{"formula": "scheelite-type calcium molybdate", "case": "NM calculation", "experiment": "CaMoO4 (I41/a): volume 12.98 Å³/atom (diffraction)", "xc": "r²SCAN0", "average volume per atom [Å3/atom]": 13}
{"formula": "Sr2InTeS5", "sg": "Cmc2_1", "xc": "r²SCAN+rVV10", "partial DOS of Sr 4d states at E_F per eV and Sr atom": 0.012, "partial DOS of In 5s states at E_F per eV and In atom": 0.002, "partial DOS of In 5p states at E_F per eV and In atom": 0.004, "partial DOS of Te 5s states at E_F per eV and Te atom": 0.005, "partial DOS of Te 5p states at E_F per eV and Te atom": 0.21, "partial DOS of S 3p states at E_F per eV and S atom": 0.030}